{"compound": "calciotantite (CaTa₄O₁₁)", "method": "RPBE", "atomic volume [Å^3/atom]": 13.4, "measured": "volume 12.84 Å³/atom (diffraction)"}